DFT results

1. CdRbBr$_{3}$ [No. 127]: r2SCAN density ρ 4.46 g/cc, energy relative to the most stable decomposition products 28 meV/atom, energy of cohesion 2.60 eV/atom; vs expt.: CdRbBr3 (NH4CdCl3 type, Pnma): density = 4.68 g/cm³
2. Fe$_{2}$Sr$_{2}$OS$_{2}$F$_{2}$ [No. 139]: r2SCAN site magnetic moment (max.) 3.21 Bohr magnetons, saturation magnetisation μ_0M_s 0.00 T, ferromagnetic stabilization energy relative to the lowest competing magnetic order -32 meV per magnetic atom; vs expt.: ordered moment = 3.3 μB (for Fe, give or take 0.1, taking the structure to be a non-collinear two-k one, at 12 to 20 K, by neutron diffraction, on a powder)
3. AlCoLi$_{2}$O$_{4}$ [No. 166]: r2SCAN density ρ 4.27 g/cc, energy relative to the most stable decomposition products 1 meV/atom, energy of cohesion 5.21 eV/atom
4. WMoO4 [P-6m2], -3% biaxial strain in the (0001) plane: PBEsol hole effective mass (harmonic mean over directions) 0.541 mₑ
5. NaCl-type SrTe: GW (G0W0@PBE) calculated smallest direct gap 3.796 eV; vs expt.: smallest direct gap = 3.6 eV (optical spectroscopy)
6. Hg$_{2}$Ca [No. 191]: PBEsol DOS near E$_{F}$ (about ±0.2 eV) 0.491 states/eV per atom, average Fermi velocity 5.985 10⁵ m/s, Hill-averaged shear modulus G$_{H}$ 20.60 GPa, Young's modulus (Voigt–Reuss–Hill average) 53.82 GPa, C$_{11}$ 108.3 GPa, C$_{12}$ 58.40 GPa
7. ordered Ta$_{0.5}$Nb$_{0.5}$C [No. 123]: PBEsol ΔE$_{f}$ -0.66 eV/atom
8. Nb, biaxial ε$_{∥}$ = -0.75%, (001) plane: LDA cell volume per atom 17.1 Å³/atom; vs expt.: unstrained Nb (Im-3m): volume = 18.56 Å³/atom (diffraction)